Computed values

With DFT-PBE, we obtain for 2H-CuAlO2 in P63/mmc a computed min. direct gap of 2.569 eV.

With PBE0@PBE, we obtain for wurtzite BP in P63mc (+1.6% biaxial strain in the (11-20) plane) a computed min. direct gap of 4.065 eV. As measured, BP (F-43m) has a smallest direct gap of 4.25 eV (film, photo- and electroreflectance).

With LDA (VWN), we obtain for ScAl2N3 in I-4m2 a computed min. direct gap of 2.374 eV.

Calculations on ordered K0.25Cs0.75Br0.25I0.25Cl0.5 in P4/mmm (+3% shear strain between [001] and [100]) with DFT (LDA) yield a computed min. direct gap of 3.909 eV.

Calculations on ordered Sn0.5Ge0.25Si0.25O2 in P2/m with DFT-PBEsol yield a computed min. direct gap of 1.430 eV.

With GW (G0W0@PBE), we obtain for ZB GaAs a computed min. direct gap of 1.313 eV. When it is measured, the band gap is 1.43 eV (zincblende).

Calculations on K2PdBr4 in P4/mmm with PBEsol0 yield a computed min. direct gap of 3.179 eV. Measurements on it find an optical gap of 1.82 eV (single crystal, 8 K, optical absorption).

With PBE0@PBE, we obtain for Mg2C in Fm-3m a computed min. direct gap of 2.827 eV.

Calculations on chalcopyrite AgAlSe2 with GLLB-SC yield a computed min. direct gap of 2.578 eV. Experiment gives it a band gap of 2.55 eV.

With mBJ+SOC, we obtain for ZnTe in F-43m (at 3 GPa) a computed min. direct gap of 2.493 eV. In experiments on ZnTe (F-43m) at ambient pressure, the band gap is 2.26 eV.

Calculations on InGa4AlSb6 in Cm (+1.5% biaxial strain in the (001) plane) with DFT (r2SCAN) (remark: doubtful: the gap is so narrow that the bands may be crossed or inverted) yield a computed min. direct gap of 0.107 eV.

With DFT-PBEsol, we obtain for zinc-blende BeS a computed min. direct gap of 5.542 eV.